Simulation summary

With r²SCAN with HSE06 band edges, we obtain for a vacant Al site in ordered Ga₀.₇₅Al₀.₂₅P [P4̄3m] a unpaired electrons (charge +3) of 0.00, a unpaired electrons (charge +1) of 0.00, a unpaired electrons (charge -1) of 2, a unpaired electrons (charge -2) of 1 and a unpaired electrons (charge -3) of 0.00.
Calculations on Sc₇Sn₃C₂ [Cmmm] with DFT-r2SCAN yield a unscreened plasma energy of free electrons of 2.21 eV, a lowest plasmon of 14.57 eV, a sunlight absorbed by an opaque piece of 53 %, a daylight through a 10 nm film of 25 %, a width of hyperbolic range of 0.00 eV and a mean interband ε2 from 800 to 2500 nm of 15.
With r²SCAN+rVV10 with HSE06 band edges, we obtain for a vacant As site in ZnInAsTe [R3m] (in the growth that favours it most) (remark: further charges may be stable) a formation energy with Fermi level at valence band top (charge -3) of 5.60 eV.
Calculations on Aea2 Si2CN4(100) on P-3m1 CaMg2Bi2(0001) with r²SCAN+rVV10 with HSE06 band edges yield a valence offset (film less substrate) of -3.06 eV and a conduction offset (film less substrate) of 2.14 eV.
With DFT-r2SCAN, we obtain for BaSr₂Ga₂Al₃ [P6₃/mmc] an electrons per atom (filled shells, Al 3p) of 2.4 and a band centre from the Fermi level (filled shells, Al 3p) of -2.74 eV.
Experiment gives YTaO4 (P2/c) an optical gap of 5.1 eV (at an unstated temperature, from absorption and luminescence, on a powder). With r²SCANh, we obtain for M'-YTaO4 [P2/c] a calculated band gap of 5.5 eV.
Calculations on NiGa2 [I4/mmm] with DFT-r2SCAN yield a nearest neighbours (Ni–Ga) of 2.40 Å.
Calculations on MnZr4S8 [R-3m] with DFT-r2SCAN yield an electrons per atom (filled shells, Mn 3d) of 5.3, a band centre from the Fermi level (filled shells, Mn 3d) of -3.71 eV, an electrons per atom (filled shells, Zr 4d) of 2.7, an electrons per atom (filled shells, S 3p) of 4.6 and a band centre from the Fermi level (filled shells, S 3p) of -4.03 eV.